DFT results

ferroelectric ammonium sulfate
functional: r2SCAN+rVV10
avg. Bader vol. (N): 15.2 Å³
avg. Bader vol. (H): 2.5 Å³
avg. Bader vol. (S): 3.5 Å³
avg. Bader vol. (O): 16.6 Å³

MgZn<sub>3</sub>S<sub>3</sub>Te [Pmn2<sub>1</sub>]
functional: HSE06 hybrid DFT
lowest q = 0 optical phonon frequency ν<sub>opt</sub> (minus sign if imaginary): 56.15 cm^-1

Mg2(BO3)F [Pnma], S on F's site
functional: r2SCAN with HSE06 band edges
remark: further charges may be stable
transition level ε(3+/+) measured from the VBM: 1.02 eV
transition level ε(3+/+) measured down from the CBM: 5.52 eV
transition level ε(+/0) measured from the VBM: 1.89 eV
transition level ε(+/0) measured down from the CBM: 4.65 eV
transition level ε(0/−) measured from the VBM: 2.47 eV
transition level ε(0/−) measured down from the CBM: 4.07 eV

Ca<sub>2</sub>HgTe<sub>4</sub>O<sub>10</sub>Cl<sub>2</sub> [P-1]
functional: r2SCAN meta-GGA
Cl 3p PDOS per atom integrated over occupied states: 5.7
occupied Cl 3p band center relative to the valence band maximum: -1.36 eV
O 2p PDOS per atom integrated over occupied states: 5.1
occupied O 2p band center relative to the valence band maximum: -2.56 eV

MgMnRh<sub>4</sub>Al<sub>2</sub> [P4/mmm]
functional: r2SCAN meta-GGA
V<sub>zz</sub>(Mg): -0.04 ×10²¹ V/m²

Sr2Pd3AuSi4 [P-4m2]
functional: r2SCAN meta-GGA
plasma energy ħω_p: 4.76 eV
r.m.s. Fermi speed: 5.71 ×10⁵ m/s
ρ<sub>0</sub> × λ: 13.6 ×10⁻¹⁶ Ω m²
lowest plasma frequency ω<sub>p</sub>: 4.65 eV
Drude plasma energy (maximum over directions): 4.82 eV
product of resistivity and electron mean free path along the most favourable axis: 12.7 ×10⁻¹⁶ Ω m²

SrPd<sub>2</sub>P<sub>2</sub> [P4/mmm]
functional: r2SCAN meta-GGA
optical dielectric constant (real part, 633 nm): 0.48
ε″(633 nm): 10

Ga<sub>4</sub>Sb<sub>3</sub>As [P-43m], O-for-Sb substitution
functional: HSE06 hybrid DFT
transition level ε(+/0) measured from the VBM: 0.47 eV
transition level ε(+/0) measured down from the CBM: 0.00 eV

wurtzite BP [P63mc]
functional: r2SCAN shifted to the HSE06 gap
ordinary refractive index at 589 nm: 2.92
refractive index at 589 nm for light polarized along c: 3.00
expt.: BP (F-43m): refractive index = 2.98 (single crystal, Brewster angle at 778 nm), refractive index = 3.251 (at 500 nm, 298 K)

Ru<sub>4</sub>Co<sub>7</sub>Ni [P3m1]
functional: optB86b-vdW
remark: doubtful: it includes the strain energy of another functional's geometry
formation enthalpy: 0.12 eV/atom

Zn<sub>2</sub>(O<sub>2</sub>)F<sub>4</sub> [C2/m]
functional: r2SCAN+rVV10 shifted to the HSE06 gap
RI at 589 nm (vibration direction 39° from a): 1.45
n(589 nm) at 32° from the b axis: 1.47
principal refractive index at 589 nm (axis inclined 15° to c): 1.53

W<sub>2</sub>AlC [P6<sub>3</sub>/mmc]
functional: optB88-vdW
density of states within about 0.2 eV of the Fermi energy: 0.651 states/eV per atom

LaNiO6I [P312]
functional: r2SCAN meta-GGA
elastic stiffness coefficient c<sub>44</sub>: 59.28 GPa
largest on-site spin moment: 1.675 Bohr magnetons
VRH Poisson's ratio: 0.329
polycrystalline longitudinal sound velocity: 5.949 km s⁻¹
transverse sound velocity v<sub>t</sub> of the polycrystalline aggregate: 3.004 km s⁻¹
Debye temperature Θ<sub>D</sub> from the average sound velocity: 421.8 K

Li<sub>2</sub>MnP<sub>2</sub>O<sub>7</sub> [P2<sub>1</sub>/c]
functional: r2SCAN+U
V<sub>zz</sub>(Mn): 1.22 ×10²¹ V/m²
electric field gradient asymmetry η at the manganese nucleus: 0.78
abs(C<sub>Q</sub>) for Mn: 9.71 MHz
highest NQR transition frequency for Mn: 2.66 MHz

La<sub>6</sub>CoRhIr<sub>2</sub> [R3]
functional: r2SCAN meta-GGA
optical dielectric constant (real part, 633 nm): 2.2
ε″(633 nm): 18

Au(110) [Fm-3m]/SiGe(110) [F-43m] interface
functional: r2SCAN+rVV10
closest atomic contact across the interface: 2.36 Å
dipole potential step across the interface: 0.07 eV